{"formula": "BiAuBr6 (P-1, 32 atoms per cell, diffraction)", "source": "experimental", "unit cell volume": "1002 Å³, or 31.30 Å³ per atom"}
{"formula": "RbLu3F10 (Cmce, 112 atoms per cell, diffraction)", "source": "experimental", "unit cell volume": "1780 Å³, or 15.90 Å³ per atom"}